[r2SCAN+rVV10] orthorhombic HoSI (Pmmn, No. 59): rms displacement along one axis at 0 K (Ho) = 0.036 Å, rms displacement along one axis at 0 K (S) = 0.051 Å, rms displacement along one axis at 0 K (I) = 0.049 Å
[HSE06] AlB2-type yttrium diboride: volume = 12.0 Å³/atom; vs observed: volume = 12.12 Å³/atom (diffraction)
[strained cells' stresses (r2SCAN+rVV10)] tetragonal Ag2BeSiTe4 (I-4, No. 82): longitudinal modulus, as AMSET was given it = 79 GPa
[HSE06] cubic HfNiRhIn (F-43m, No. 216), in the unit cell of HfRuRhIn: lowest optical phonon at the zone centre (negative if imaginary) = 106.6 cm⁻¹